DFT results

| Formula | Space group | System | Theory | Remark | Result | observed |
|---|---|---|---|---|---|---|
| CrTiNbO₆ | P4₂nm | - | r2SCAN+U | - | slope of ω(P) for the highest-energy phonon 4.4 cm-1/GPa; Grueneisen coefficient of the highest-lying vibrational mode 1.21; min. Grüneisen γ (modes ≥ 50 cm-1) -5.2; elastic bulk modulus 226 GPa | - |
| Nb₆AlSn | Amm2 | - | r2SCAN | - | tin 5p occupation number per atom 2.9; occupied Sn 5p band center relative to the Fermi level -3.41 eV | - |
| GaAl₂N₃ | Cc | Ga antisite on the Al site (Ga(Al)), 4a position (0, 0.25, 0.5), optimal growth conditions for forming this defect | r2SCAN with HSE06 band edges | - | energy of defect formation with the Fermi level at the gap centre 0.05 eV | - |
| Sr₃SeO₆ | P2₁/c | - | r2SCAN | - | selenium 4p occupation number per atom 1.3; band center ε_4p − E_VBM of occupied Se states -5.62 eV; oxygen 2p occupation number per atom 5.1; band center ε_2p − E_VBM of occupied O states -1.88 eV | - |
| HfTe | I41md | - | r2SCAN | - | reflectivity (450 nm) 44 %; reflectivity (550 nm) 43 %; reflectivity (633 nm) 47 %; reflectivity (650 nm) 47 % | - |
| InVSbF₆ | P3 | - | r2SCAN+U+rVV10 | - | maximum phonon wavenumber 506 1/cm; maximum longitudinal phonon frequency at the Gamma point 505 1/cm | - |
| LiTiF₅ | C2/c | - | HSE06 | - | computed bandgap energy 6.38 eV | - |
| Sn₂Pb₄SiO₈ | I-4m2 | - | HSE06 | doubtful: it includes the strain energy of another functional's geometry | enthalpy of mixing ΔH_mix from the F-43m end members Sn₆SiO₈ and Pb₆SiO₈ -12.58 meV atom⁻¹ | - |
| Zr6FeIn2 | P-62m | - | r2SCAN | - | C11 161 GPa; C12 76.2 GPa; C13 61.9 GPa; C33 157 GPa; C44 53.3 GPa | - |
| Ga₂Sn₂S₅ | Pna2₁ | - | revPBE+D3 | - | lattice constant a 12.182 angstrom; lattice constant b 6.150 angstrom; unit-cell parameter c 10.750 angstrom | a = 12.41, b = 6.22, c = 10.88 Å (diffraction, on the paper's own axes) |
| Y3Sc3ReTe2 | P-62m | - | r2SCAN | - | Bader volume averaged over Y sites 18.8 Å3; Bader volume averaged over Sc sites 14.0 Å3; Bader volume averaged over Re sites 46.4 Å3; Bader volume averaged over Te sites 39.6 Å3 | - |
| delafossite copper(I) aluminate | R-3m | - | r2SCAN | - | phonon-induced slope of Eg(T) at 300 K without thermal expansion -0.34 meV/K; band gap ZPR at fixed lattice parameters -276 meV; fixed-lattice el-ph ΔEg(300 K) including ZPR -340 meV | - |